DFT results

formula  symmetry  system  experimental value  method  remark  result
La2Mn3RhP4  P-4m2  -  -  r2SCAN  -  distance to the convex hull 52 meV per atom; E_coh per atom 4.72 eV/atom; density of states at the Fermi level 0.48 per eV per atom; γ_bare 11.3 mJ/(mol K²); crystal density 6.08 g/cm^3
Ti3N2S  P63/mmc, No. 194  -  -  r2SCAN  -  distance to the convex hull 77 meV per atom; E_coh per atom 6.20 eV/atom; density of states at the Fermi level 0.33 per eV per atom; γ_bare 4.68 mJ/(mol K²); crystal density 5.08 g/cm^3
delafossite CoPdO2  -  -1.6% equibiaxial strain in (10-10)  unstrained CoPdO2 (R-3m): Sommerfeld coefficient 1.28 mJ/(mol K²)  PBEsol+DMFT  -  electronic heat capacity coefficient 1.312 mJ/(mol K²)
K3SrCe2O6  C2/m  -  -  r2SCAN+U  -  distance to the convex hull 0.0 meV per atom; density of states at the Fermi level 0.70 per eV per atom; γ_bare 19.8 mJ/(mol K²); crystal density 4.55 g/cm^3
IrCaO3  Cmcm, No. 63  -  -  r2SCAN  -  vibrational contribution to the entropy at 50 K 4.5 J/(mol K); vibrational contribution to the entropy at 100 K 20.0 J/(mol K); vibrational contribution to the entropy at 200 K 58.0 J/(mol K); vibrational contribution to the entropy at 298 K 92.5 J/(mol K); vibrational contribution to the entropy at 600 K 168.0 J/(mol K); vibrational contribution to the entropy at 1000 K 229.0 J/(mol K)
Ga5Ba6O  R-3c, No. 167  -  -  r2SCAN  -  vibrational contribution to the entropy at 50 K 104 J/(mol K); vibrational contribution to the entropy at 100 K 248 J/(mol K); vibrational contribution to the entropy at 200 K 434 J/(mol K); vibrational contribution to the entropy at 298 K 550 J/(mol K); vibrational contribution to the entropy at 600 K 756 J/(mol K); vibrational contribution to the entropy at 1000 K 908 J/(mol K)
YbHo2Se4  Pnma, No. 62  -  -  r2SCAN+rVV10  4f levels left out  distance to the convex hull 0.0 meV per atom; density of states at the Fermi level 0.36 per eV per atom; γ_bare 6.02 mJ/(mol K²); crystal density 7.58 g/cm^3; formation energy with SOC -2.212 eV/atom
Ir4RuRe  P2/m, No. 10  -  -  PBEsol+DMFT  -  electronic heat capacity coefficient 10.770 mJ/(mol K²)
OsEuGeSi  P21/m, No. 11  -  -  r2SCAN  -  distance to the convex hull 0.0 meV per atom; E_coh per atom 5.37 eV/atom; density of states at the Fermi level 0.64 per eV per atom; γ_bare 6.00 mJ/(mol K²); crystal density 9.56 g/cm^3; formation energy with SOC -0.660 eV/atom
NbZrSi  P4/nmm, No. 129  -  -  r2SCAN  -  distance to the convex hull 13 meV per atom; E_coh per atom 6.39 eV/atom; density of states at the Fermi level 0.41 per eV per atom; γ_bare 2.88 mJ/(mol K²); crystal density 6.46 g/cm^3
Ni2GeS4  Fd-3m, No. 227  biaxially strained by +3% in the (001) plane, cell otherwise fixed  -  PBEsol+DMFT  -  electronic heat capacity coefficient 28.203 mJ/(mol K²)
ZrCuCsSe3  Cmcm, No. 63  -  -  r2SCAN, harmonic, at constant volume  -  harmonic vibrational heat capacity at 298 K calculated with r2SCAN 144.6 J/(mol K)
InPdTi6  Pm-3, No. 200  -  -  PET-OMAD-S (machine-learned potential)  -  softest optical mode frequency at q = 0 (negative if unstable) 119.2 cm^-1; coefficient of linear expansion at 300 K averaged over the three principal axes 11.47 10⁻⁶/K; average Grüneisen parameter at 300 K 1.753; molar heat capacity at constant pressure and 300 K 191.68 J/(mol K); third-law entropy at 298.15 K 258.08 J/(mol K)
TiTaCN  R3m  (11-20) surface, 6.1 Å film  -  PBEsol+DMFT  -  electronic heat capacity coefficient 4.784 mJ/(mol K²)
Zn3Zr3Sc2  Immm, No. 71  -  -  r2SCAN  -  distance to the convex hull 57 meV per atom; E_coh per atom 3.92 eV/atom; density of states at the Fermi level 0.71 per eV per atom; γ_bare 13.44 mJ/(mol K²); crystal density 5.91 g/cm^3
Al4AuPdY2  Amm2, No. 38  -  -  r2SCAN  -  distance to the convex hull 10 meV per atom; E_coh per atom 4.56 eV/atom; density of states at the Fermi level 0.25 per eV per atom; γ_bare 4.72 mJ/(mol K²); crystal density 6.40 g/cm^3; formation energy with SOC -0.808 eV/atom
Cu3CrTe2Se2  Cmm2, No. 35  -  -  PBEsol+DMFT  -  electronic heat capacity coefficient 65.304 mJ/(mol K²)
amorphous In56Sn24Zn20 oxide  -  -  -  r2SCAN+rVV10  a learned potential made the glass  vibrational entropy at 300 K 2.63 k_B per atom; zero point energy E_ZP 61.8 meV per atom
ScY5Se6  C2/m, No. 12  -  -  r2SCAN  -  distance to the convex hull 13 meV per atom; E_coh per atom 5.28 eV/atom; density of states at the Fermi level 0.52 per eV per atom; γ_bare 14.8 mJ/(mol K²); crystal density 5.72 g/cm^3
CrSi2  I4/mmm, No. 139  -  CrSi2 (P6222): density 4.98 g/cm³ (300 K)  r2SCAN  -  distance to the convex hull 0.0 meV per atom; E_coh per atom 4.54 eV/atom; density of states at the Fermi level 0.05 per eV per atom; γ_bare 0.39 mJ/(mol K²); crystal density 5.16 g/cm^3
PbRe2O8  P31m  -  -  r2SCAN  -  vibrational contribution to the entropy at 50 K 59 J/(mol K); vibrational contribution to the entropy at 100 K 129 J/(mol K); vibrational contribution to the entropy at 200 K 232 J/(mol K); vibrational contribution to the entropy at 298 K 308 J/(mol K); vibrational contribution to the entropy at 600 K 468 J/(mol K); vibrational contribution to the entropy at 1000 K 598 J/(mol K)
ZnNi2Ta2  P4/mbm, No. 127  -  -  r2SCAN  -  distance to the convex hull 88 meV per atom; E_coh per atom 5.51 eV/atom; density of states at the Fermi level 0.59 per eV per atom; γ_bare 7.00 mJ/(mol K²); crystal density 12.69 g/cm^3; formation energy with SOC -0.174 eV/atom
PdRhLaGe2  P4/nmm, No. 129  -  -  r2SCAN  -  distance to the convex hull 15 meV per atom; E_coh per atom 5.16 eV/atom; density of states at the Fermi level 0.57 per eV per atom; γ_bare 6.70 mJ/(mol K²); crystal density 8.58 g/cm^3
non-crystalline 87HfO2·9.6Ta2O5·3.4Al2O3  -  -  -  r2SCAN+rVV10  a learned potential made the glass  vibrational entropy at 300 K 2.39 k_B per atom; zero point energy E_ZP 69.8 meV per atom
La2Ni3  Cmce  -  -  r2SCAN  -  distance to the convex hull 3 meV per atom; E_coh per atom 4.63 eV/atom; density of states at the Fermi level 0.84 per eV per atom; γ_bare 9.90 mJ/(mol K²); crystal density 7.95 g/cm^3
amorphous Y50Zr50 oxide  -  -  -  r2SCAN+rVV10  a learned potential made the glass  vibrational entropy at 300 K 2.42 k_B per atom; zero point energy E_ZP 63.6 meV per atom
kotulskite (PdTe)  -  -  Sommerfeld coefficient 6.3 mJ/(mol K²) (below 10 K, from the heat capacity, on a polycrystal)  PBEsol + spin-orbit coupling  -  superconducting gap parameter Δ 0.44 meV; relative spread of the superconducting gap 35 %; λ_L 47 nm; superconducting coherence length 160 nm; renormalized Sommerfeld coefficient γ_0(1 + λ_ep) 5.6 mJ/(K² mol of formula units); electronic density of states N(E_F) for both spin directions 0.70 per eV per atom
Er3SmS6  P21/m, No. 11  -  -  r2SCAN  -  isochoric heat capacity C_V at T = 50 K 66 J/(mol K); isochoric heat capacity C_V at T = 100 K 144 J/(mol K); isochoric heat capacity C_V at T = 200 K 211 J/(mol K); isochoric heat capacity C_V at T = 298 K 231 J/(mol K); isochoric heat capacity C_V at T = 600 K 245 J/(mol K); isochoric heat capacity C_V at T = 1000 K 248 J/(mol K)
A15 CoV3  -  -  -  PBEsol+DMFT  -  electronic heat capacity coefficient 8.356 mJ/(mol K²)
Heusler AlMnIr2  Fm-3m, No. 225  -  -  r2SCAN  -  distance to the convex hull 18 meV per atom; E_coh per atom 6.02 eV/atom; density of states at the Fermi level 0.44 per eV per atom; γ_bare 4.20 mJ/(mol K²); crystal density 14.11 g/cm^3; formation energy with SOC -0.729 eV/atom
CoRh2Se6  -  slab model of the (100) surface, thickness: approx. 9 Å, indexing: ordered cell  -  PBEsol+DMFT  -  electronic heat capacity coefficient 28.746 mJ/(mol K²)
BaCaRu2O6  P3m1  -  -  PBEsol+DMFT  -  electronic heat capacity coefficient 43.45 mJ/(mol K²)